Computed values

| compound | space group | case | method | computed band gap Eg [eV] | observed |
|---|---|---|---|---|---|
| KCo2SbCl8 | R-3 | - | r2SCAN+U+rVV10 | 2.9 | - |
| PtSO4 | Cc | - | DFT-HSE06 | 3.6 | - |
| Nb2PdPt6 | C2/m | - | DFT-r2SCAN | 0.0 | - |
| CuV2(PO4)3 | C2 | - | DFT-HSE06 | 0.5 | - |
| SnTiBr6 | C2/m | on the lattice of SnZrBr6 | HSE06+D3 | 1.7 | - |
| Mg30MnNbO32 | P4/mmm | - | r2SCAN+U | 1.4 | - |
| double perovskite La2MgPtO6 | - | - | DFT-HSE06 | 3.9 | - |
| ScIn3C3 | P63/mmc | on the lattice of ScGa3C3 | HSE12s | 1.4 | - |
| defect chalcopyrite HgIn2Te4 | I-4 | on the r2SCAN+rVV10 structure | r2SCANh | 1.4 | band gap 0.86 eV |
| L21 NbCo2Al | - | -0.5% uniaxial strain along [001] | PBEsol+DMFT | 0.0 | - |
| YAG (Y3Al5O12) | - | - | GW (G0W0 from r2SCAN) | 7.4 | band gap 6.6 eV (garnet) |
| Cu2Ga2STe3 | C2 | - | DD-r2SCANH | 1.3 | - |
| Ga2Hf2O7 | C2/m | - | DFT-HSE06 | 4.6 | - |
| Ir3CuAl6 | P3m1 | - | DFT-PBEsol | 0.0 | - |
| Ba3SrTa2O9 | P63/m | +0.8% biaxial strain in the (0001) plane | DFT-PBEsol | 4.1 | - |
| Ti3Ga2 | C2/m | - | DFT-PBEsol | 0.0 | - |